hybrid DFT (HSE06) gives tetragonal BFe2 a volume of 9.6 Å³/atom. Experiment gives it a volume of 9.24 Å³/atom (diffraction).
DFT (r2SCAN) gives Ba2C3Fr2O9 (space group #199) a volume of 17.9 Å³/atom.